First-principles data

| crystal | space group | case | method | result | experiment |
|---|---|---|---|---|---|
| AlSiCN | #156 | temp. 300 K | DFT-r2SCAN | phonon frequency at 50% of cumulative κ_lat (grain size 100 nm) 281 cm^-1; phonon frequency at 90% of cumulative κ_lat (grain size 100 nm) 451 cm^-1 | - |
| TaTe2 | #62 | - | r2SCAN+rVV10 | theoretical energy band gap 0.00 eV | TaTe2 (C2/m): band gap 0 eV (metallic, no gap) |
| AlOsO4 | #14 | - | DFT-HSE06 | largest single-site spin moment (m_max) 0.787 Bohr magnetons | - |
| CrScLi4O6 | #5 | - | DFT-HSE06 | theoretical minimum direct energy gap 2.26 eV | - |
| LiH2PO4 | Pna21 | - | DFT-HSE06 | theoretical energy band gap 7.62 eV | - |
| LiScBa2O4 | #123 | - | MACE-MPA-0 (machine-learned potential) | wavenumber of the lowest-lying optical phonon at the Brillouin zone centre (negative if imaginary) 62.76 cm^-1 | - |
| SnIrPu | #189 | - | DFT-r2SCAN | Drude plasma frequency 1.11 eV; Fermi velocity vF (rms) 1.21 ×10⁵ m/s; ρ0λ product 64.6 ×10⁻¹⁶ Ω m²; smallest intraband plasma frequency 0.70 eV; largest principal plasma frequency 1.65 eV; best-axis ρλ 36.6 ×10⁻¹⁶ Ω m² | - |
| GaBaN | #12 | - | DFT-r2SCAN | first-neighbor distance r(N–N) 1.24 Å; first-neighbor distance r(Ga–Ga) 2.52 Å; nearest-neighbour Ba–N distance 2.67 Å | - |